DFT results

α-O2Te by r²SCAN -> density at 300 K 5.77 g/cm3, bulk modulus K_0 in the static approximation 40 GPa, B(0 K) 38 GPa, B(300 K) 36 GPa, Cp at 300 K 60.3 J/(mol K), specific heat (300 K) 0.378 kJ/(kg K) [measured: density = 6 g/cm³ (paratellurite, 293 K), bulk modulus = 48.7 GPa (single crystal, resonant ultrasound down to 10 K), heat capacity = 63.9 J/(mol K) (298 K)]
barium lanthanum oxide (BaLa2O4) [Pnma] by r²SCAN -> density at 300 K 6.26 g/cm3, bulk modulus K_0 in the static approximation 82 GPa, B(0 K) 83 GPa, B(300 K) 83 GPa, Cp at 300 K 158.2 J/(mol K), specific heat (300 K) 0.331 kJ/(kg K)
scandium tin oxide (Sc3SnO) [P4/mbm] by r²SCAN -> density at 300 K 5.01 g/cm3, bulk modulus K_0 in the static approximation 99 GPa, B(0 K) 97 GPa, B(300 K) 95 GPa, Cp at 300 K 117.0 J/(mol K), specific heat (300 K) 0.434 kJ/(kg K)
BaZnGe [P63/mmc] by r²SCAN -> density at 300 K 5.44 g/cm3, bulk modulus K_0 in the static approximation 45 GPa, B(0 K) 45 GPa, B(300 K) 43 GPa, Cp at 300 K 74.7 J/(mol K), specific heat (300 K) 0.271 kJ/(kg K)
β-Li3TaO4 [C2/c] by r²SCAN -> density at 300 K 5.79 g/cm3, bulk modulus K_0 in the static approximation 101 GPa, B(0 K) 95 GPa, B(300 K) 92 GPa, Cp at 300 K 156.0 J/(mol K), specific heat (300 K) 0.586 kJ/(kg K)
SrV4O9 [P4/n] by r2SCAN+U -> density at 300 K 3.83 g/cm3, bulk modulus K_0 in the static approximation 35 GPa, B(0 K) 35 GPa, B(300 K) 36 GPa, Cp at 300 K 258 J/(mol K), specific heat (300 K) 0.593 kJ/(kg K)
rhombohedral perovskite CuLaO3 by r²SCAN -> density at 300 K 7.15 g/cm3, bulk modulus K_0 in the static approximation 175 GPa, B(0 K) 170 GPa, B(300 K) 166 GPa, Cp at 300 K 104.5 J/(mol K), specific heat (300 K) 0.417 kJ/(kg K)